Calculated properties

NaBr·H2O [Pmma] by r2SCAN+rVV10 => volume per atom 15.4 Å^3/atom
Sc4InSbO [Cmcm] by r²SCAN => ωp 2.08 eV, root-mean-square Fermi velocity 2.51 ×10⁵ m/s, product of electrical resistivity ρ and carrier mean free path λ 29.8 ×10⁻¹⁶ Ω m², smallest principal plasma frequency 1.88 eV, maximum plasma energy ħω_p 2.23 eV, figure of merit ρλ along the optimal transport axis 26.2 ×10⁻¹⁶ Ω m²
AuBr [P42/ncm] by r2SCAN+rVV10 => heat of formation -0.11 eV/atom; vs expt.: formation enthalpy = -14 kJ/mol (powder, 298.15 K, evaluated thermochemical table)
YAsSe [Pnma] by r²SCAN => volumetric mass density 5.99 g cm⁻³, cohesive energy per atom 4.84 eV/atom, DOS at EF 0.005 per eV per atom
C20H8F12N2O8Ru2 [P-1] by r2SCAN+rVV10 shifted to the HSE06 gap => index of refraction at 38° to the b-axis for a wavelength of 589 nm 1.59, RI at 589 nm (vibration direction 23° from a) 2.00, refractive index at 589 nm at 55° to the c axis 2.39
SrS2 [I4/mcm], H interstitial, in the growth that favours it most by r2SCAN with HSE06 band edges => formation energy in the +1 charge state with the Fermi level at the valence band maximum 1.32 eV, formation energy in the 0 charge state with the Fermi level at the valence band maximum 1.64 eV, formation energy in the -1 charge state with the Fermi level at the valence band maximum 2.27 eV
BL Bi2Se3 by r2SCAN+rVV10 (remark: this method failed a lab check: work of separation) => W_sep 0.290 J/m^2
Fe2Al3Si [Fd-3m] by r²SCAN => rigidity modulus 94.9 GPa, Young's modulus 231 GPa, Poisson ratio 0.22, volumetric mass density 4.75 g cm⁻³, bulk modulus under hydrostatic loading 136 GPa, AU 0.02